First-principles data

BaCu(PO4)Cl in #19 by r²SCAN+U → formation energy -2.42 eV per atom
SrCaIn4Sb2As2 in P21/m by HSE06+D3 → formation energy -0.62 eV per atom
Cd4Zn2Se5Te in #8 by DFT (PBEsol) → formation energy -0.55 eV per atom
D019 YAl3 in P63/mmc by vdW-DF3-opt2 → formation energy -0.47 eV per atom [experiment: formation enthalpy = -186 kJ/mol (at 298 K, by high-temperature Calvet calorimetry)]
Tl3USn2Se6 in #12 by r²SCAN+rVV10 → formation energy -0.76 eV per atom
MgAl3GeN5 in #4 by DFT (PBEsol) → formation energy -1.14 eV per atom
VPd2Pt3 in P21/m by DFT (r2SCAN) → formation energy -0.34 eV per atom
Ca2Te7O16 in C2 by hybrid DFT (HSE06) → formation energy -1.31 eV per atom
LaZrSn in #129 by DFT (r2SCAN) → formation energy -0.67 eV per atom
CeMnInCl6 in #163 by r²SCAN+U+rVV10 → formation energy -1.87 eV per atom
C22H24N2O18 in #2 by r²SCAN+rVV10 → formation energy -0.67 eV per atom
YMnNi4 in F-43m by DFT (r2SCAN) → formation energy -0.32 eV per atom